Simulation summary

| formula | space group | system | experimental value | method | remark | result |
|---|---|---|---|---|---|---|
| beta-GaSe | - | -1.5% uniaxial strain along [1-100] | - | r2SCAN+D3(BJ) | - | lowest optical phonon frequency at Γ (imaginary shown as negative) 17.40 cm-1 |
| zircon-type ZrSiO4 | - | yttrium dopant on a zirconium site next to an yttrium dopant on a zirconium site | - | DFT-HSE06 | - | association energy (positive = bound) for Y_Zr^{×} + Y_Zr^{×} ⇌ (Y_Zr–Y_Zr)^{×} 0.36 eV; association energy (positive = bound) for Y_Zr′ + Y_Zr^{×} ⇌ (Y_Zr–Y_Zr)′ 0.13 eV; association energy (positive = bound) for Y_Zr′ + Y_Zr′ ⇌ (Y_Zr–Y_Zr)′′ -0.33 eV |
| Ba4Bi2O (1 0 0) | I4mm | 5.2 Å film | - | HISS | - | CBM depth below vacuum 1.46 eV |
| Ag3InP2O8 | C2/m | +3% biaxial strain in the (001) plane | - | DFT-HSE06 | - | volume per atom 13.0 Å³/atom |
| NiMn3Cl8 | C222 | - | - | r2SCAN+U | - | formation energy relative to the convex hull 29 meV per atom; volumetric mass density 3.05 g/cc |
| Sc2TiRh5B2 | P4/mbm | C substituting for B, 1 in 8 | - | DFT-HSE06 | - | density of states N(E) averaged over approximately EF ± 0.4 eV 0.206 states/eV per atom |
| Ba2GaTe4 | P21/c | - | - | DFT-HSE06 | - | calculated lowest direct bandgap 1.09 eV; calculated fundamental gap including spin–orbit effects 0.99 eV |
| Ba2TeF2 | I4/mmm | - | - | DFT-r2SCAN | - | volumetric mass density 5.43 g/cc; signed distance to the hull of all other phases (positive above) -5 meV per atom; cohesive energy 4.98 eV/atom |
| tin diselenide/tin disulfide heterobilayer | - | - | - | HSE06 with r2SCAN's spin-orbit shift | - | calculated Eg(bottom layer) 2.46 eV; calculated Eg(top layer) 1.45 eV |
| ScIn2AlN4 | Pmm2 | - | - | DFT-r2SCAN | - | formation enthalpy -0.74 eV/atom |
| Fe2RhCu | I4/mmm | - | - | DFT-r2SCAN | - | formation enthalpy -0.04 eV/atom |
| γ-Mg2GeO4 | - | oxygen interstitial, in the growth that favours it most | - | r2SCAN with HSE06 band edges | further charges may be stable | defect formation energy at mid-gap 3.99 eV |
| alpha-Cr | - | - | ordered moment 0.4 μB (for Cr, neutron diffraction) | r2SCAN0 | - | spin moment per Cr atom 3.38 Bohr magnetons |
| CsSi3O6(OH) | P212121 | - | - | DFT-r2SCAN | - | H quadrupolar coupling magnitude 0.093 MHz; H NQR frequency ν_NQR (highest line) 0.073 MHz |
| MgPd8Sb2 | Immm | - | - | DFT-r2SCAN | - | compression modulus 143 GPa |
| La2Zn7Ga | P-4m2 | - | - | DFT-r2SCAN | - | average formation energy E_f for a vacancy set 1.33 eV |
| ZnGa4Bi | C2/m | - | - | DFT-r2SCAN | - | volume per atom 21.6 Å³/atom |
| C6H14N2O2Si | P-1 | - | - | r2SCAN+rVV10 | - | hole mass mh at 17° off the b-axis 6.0 m0; effective mass of holes at an angle of 15° to [1−11] 17 m0; effective mass of holes at an angle of 14° to [1−1−1] 24 m0 |
| MgGa2Se2S2 | R-3m | negative charge carriers (e⁻) | - | r2SCAN + spin-orbit coupling | - | Seebeck coefficient at 900 K and a carrier concentration of 1e+18 cm⁻³ -449 uV/K; Seebeck coefficient at 900 K and a carrier concentration of 1e+19 cm⁻³ -261 uV/K; Seebeck coefficient at 900 K and a carrier concentration of 1e+20 cm⁻³ -144 uV/K |
| Eu(NO3)3 | P21/c | - | - | r2SCAN+rVV10 | - | number of 2p electrons per oxygen atom in filled states 4.4; normalized first moment of the occupied O 2p projected density of states about the VBM -3.33 eV |
| Na2AlVF7 | Imma | - | - | r2SCAN+U | - | shortest Al–F bond length 1.79 Å; shortest V–F bond length 2.05 Å; shortest Na–F bond length 2.22 Å |
| LiCm5S8 | I-4 | - | - | DFT-r2SCAN | - | effective density of states for holes at T = 300 K 1.2e+19 cm^-3; E(VB) − E(VB−1) in the spin channel of the valence-band maximum 0.23 eV; energy distance to the opposite-spin VBM 0.18 eV |
| wurtzite ZnSe | - | - | - | r2SCAN shifted to the HSE06 gap | - | calculated E_onset − Eg 0.05 eV; direct-transition absorption onset at α = 10 × 10⁴ cm⁻¹ 3.92 eV; coefficient of direct absorption for 589 nm light 0.00 per μm; ideal PCE at 0.5 μm absorber thickness (direct transitions only) 12.0 % |
| Mg2P2Se6 | R-3 | - | volume 23.91 Å³/atom (diffraction) | r2SCAN+rVV10 | - | volume per atom 23.9 Å³/atom |